Calculated properties

Ce11O20 (P-1) was studied in r2SCAN, where its E_form equals -3.7 eV/atom.
Ba6Y3Cu6Co3O22 (P2/m) was studied in r2SCAN+U, where its volume per atom equals 13 Å³/atom.
Within r2SCAN+rVV10, Pnnm CrB4(100) on P-6m2 NbN(10-11) is found to have a work of separation (WoS) of 4.65 J m⁻², a d_min (film–substrate) of 2.01 angstrom and a contact potential difference Φ(CrB₄) − Φ(NbN) of 0.25 eV.
C12H24INaO6 (R-3) was studied in r2SCAN+rVV10, where its vibrational free energy at 50 K equals 230 meV per atom, its vibrational free energy at 100 K equals 228 meV per atom, its vibrational free energy at 200 K equals 223 meV per atom, its vibrational free energy at 298 K equals 214 meV per atom, its vibrational free energy at 600 K equals 170 meV per atom and its vibrational free energy at 1000 K equals 77 meV per atom.
In₂Ga₃P₂As₃ (Imm2) was studied in HSE06, where its calculated min. direct gap equals 1.098 eV.
MgCrF₆ (R-3) (600 K) was studied in r2SCAN+U, where its cubic-to-harmonic force ratio in percent at classical thermal displacements equals 25, its four-phonon scattering as a percentage of all scattering of heat-carrying phonons equals 22 and its coherence contribution to lattice thermal conductivity in percent equals 21.
RuPd3Pt4 (I4/mmm) was studied in r2SCAN, where its mean Bader atomic volume of ruthenium equals 13.3 Å³, its mean Bader atomic volume of palladium equals 14.0 Å³ and its mean Bader atomic volume of platinum equals 16.2 Å³.
A neutral P interstitial in In8PAs3Sb4 (R3m) (48-atom cell) was studied in MS1, where its total spin magnetic moment of the cell equals 1.011 μB and its largest atomic spin magnetic moment equals 0.300 μB.
Ta₂VMo (P4/mmm) was studied in r2SCAN, where its calculated Eg equals 0.0 eV.
The (110) surface of Pb3WN4 (I-43m) was studied in r2SCAN (remark: perhaps lowered by a distortion), where its surface energy per unit area equals 0.4 J m⁻².
Sc₅HfZn₆ (Cmmm) was studied in r2SCAN, where its occupation n_3d per Sc atom equals 2.1, its occupied Sc 3d band center relative to the Fermi level equals -1.57 eV, its occupation n_5d per Hf atom equals 3.7, its occupied Hf 5d band center relative to the Fermi level equals -1.78 eV, its occupation n_3d per Zn atom equals 9.9 and its occupied Zn 3d band center relative to the Fermi level equals -7.24 eV.
The (1 1 0) face of Ca₂Al₂O₅ (Ima2) was studied in r2SCAN, where its surface energy per unit area equals 1.5 J m⁻².
A vacant bismuth site in AgBi₂InS₅ (Cmc2₁) (crystallographic site 4a located at 0, 0.35, 0.28) was studied in HSE06 (remark: further charges may be stable), where its charge-state transition level (+1/-1) referenced to the VBM equals 0.61 eV, its charge-state transition level (+1/-1) under the CBM equals 1.25 eV, its charge-state transition level (-1/-3) referenced to the VBM equals 0.80 eV and its charge-state transition level (-1/-3) under the CBM equals 1.06 eV.
An aluminum-for-zinc substitution in BaZn(BO₃)F (P-6) was studied in HSE06, where its charge-state transition level (+1/-1) referenced to the VBM equals 5.01 eV and its charge-state transition level (+1/-1) under the CBM equals 0.46 eV.
NaBaMnAlS₄ (I-4) was studied in HSE06, where its calculated Eg equals 3.4 eV.
Within r2SCAN, Na₂TaPN₄ (I-4) is found to have a r2SCAN band gap without spin-orbit coupling of 3.28 eV.
Within r2SCAN, Ba₂Pd₃PtSn₄ (P-4m2) is found to have a DOS at the Fermi level (SOC included) of 0.53 per eV per atom.
C3H5LiO4 (P21/c) was studied in r2SCAN+rVV10, where its C44 equals 7.5 GPa, its C55 equals 16.2 GPa, its C66 equals 6.0 GPa, its C15 equals 19.2 GPa, its C25 equals 5.2 GPa and its C35 equals 19.2 GPa.
Within r2SCAN, the GaN (10-10)/YPd₃ interface is found to have a specific interfacial energy of 1.03 J m⁻².
Experiment gives BAs (F-43m) a refractive index of 3.29 (at 657 nm, Fabry-Perot interference). cubic BAs (F-43m) was studied in r2SCAN shifted to the HSE06 gap, where its refractive index in the long-wavelength limit equals 2.91, its ε∞ equals 8.50, its index of refraction at 589 nm equals 3.06, its threshold energy for direct absorption of 1 per micrometer equals 4.11 eV, its calculated E_onset − Eg equals 2.28 eV and its threshold energy for direct absorption of 10 per micrometer equals 4.20 eV.
In experiments on SrBr2 (P4/n), the cohesive energy is 271.8 kcal/mol (298 K) and the density is 4216 kg/m³, or 4.216 g/cm³ (297 K). SrBr2 (Pnma) was studied in r2SCAN+rVV10, where its energy above the hull (EAH) equals 12 meV per atom, its atomization energy per atom equals 4.05 eV/atom and its density ρ equals 4.02 g/cm³.
K₃CaCr₂O₈H (C2/m) was studied in HSE06, where its calculated smallest valence-to-conduction band separation at the same k-point equals 2.47 eV.
Within r2SCAN, ZrAuCu₄ (F-43m) is found to have a volume per atom of 14 Å³/atom.
Within r2SCAN+rVV10 shifted to the HSE06 gap, C11H17ClO3Pd (P-1) is found to have a refractive index in the long-wavelength limit of 1.70, an ε∞ of 2.90, an index of refraction at 589 nm of 1.74, a long-wavelength Δn of 0.100, a birefringence value (Δn) at λ = 589 nm of 0.127 and an Abbe number Vd of 26.